formula	space group	case	measured	method	remark	ω_max(Γ) [cm⁻¹]
L-FMg2N	-	-	-	r²SCAN	without LO-TO splitting	582
S7Sn3TeV	P3m1, #156	-	-	r²SCAN+D3(BJ)	without LO-TO splitting	369
KAgC2	P4/mmm	-2.25% biaxial strain in the (110) plane, other dimensions held	unstrained KAgC2 (P4/mmm): highest zone-centre phonon = 1963 cm⁻¹ (Raman)	HISS	without LO-TO splitting	2175
ZrNiAl-type LaPdSn	-	+1.5% axial strain in the [11-20] direction	-	r²SCAN	without LO-TO splitting	166
MoTa2W	Fm-3m, #225	-	-	vdW-DF-cx	without LO-TO splitting	222
Ir2Si	Fm-3m, #225	-	-	DFT-LDA	without LO-TO splitting	396
beta-GaSe	P63/mmc	-1% biaxial strain in the (10-10) plane	unstrained GaSe (hexagonal layered (beta), P63/mmc): highest zone-centre phonon = 306.4 cm⁻¹ (single crystal, Raman scattering)	rVV10	without LO-TO splitting	291
Pb2ZnF6	P42/ncm	-	-	r²SCAN	has imaginary modes; without LO-TO splitting	510
CHKN2	P212121, #19	-	-	r²SCAN+rVV10	without LO-TO splitting	3309
AgMg2Ni	Fm-3m, #225	-	-	HSE12s	without LO-TO splitting	272
Ni3Zn3Si	R-3m	-	-	HISS	without LO-TO splitting	313
AuBiCaSr	F-43m, #216	-	-	r²SCAN+rVV10	without LO-TO splitting	150
CrHfWN3	P3m1	on the lattice of CrTiWN3	-	r²SCAN	without LO-TO splitting	717
AlMgPt2Sr	I-4m2, #119	-	-	SevenNet-0 (machine-learned potential)	without LO-TO splitting	274
Be3Mg2Se4Te	Imm2, #44	-	-	MACE-MPA-0 (machine-learned potential)	without LO-TO splitting	531
Hg3Ta	P-6m2, #187	-	-	PET-OMat-S (machine-learned potential)	without LO-TO splitting	140
BiSbSc2	P63/mmc, #194	+1% biaxial strain parallel to (0001)	-	GGA-PBEsol	without LO-TO splitting	244
Cu3Sn	Cmcm	-	-	r²SCAN	without LO-TO splitting	219
Sr2Ag2AsPO8	Amm2	+2% uniaxial strain along [010], other dimensions held	-	GGA-PBEsol	without LO-TO splitting	973
PSi	C2/m, #12	-1.5% axial strain in the [010] direction	unstrained PSi (Cmc21): highest zone-centre phonon = 554 cm⁻¹ (polarised Raman)	r²SCAN+D3(BJ)	without LO-TO splitting	560
FeRhPt4	Amm2	-	-	MACE-MPA-0 (machine-learned potential)	without LO-TO splitting	186
InS2Sc	P63/mmc, #194	-4.5% biaxial strain parallel to (0001)	-	PBEsol+D3(BJ)-ATM	without LO-TO splitting	406
CoNi5	P4/mmm, #123	-	-	EAM (force field)	without LO-TO splitting	326
AuCuSn	I4/mmm, #139	+4.5% axial strain in the [110] direction	-	HSE	without LO-TO splitting	171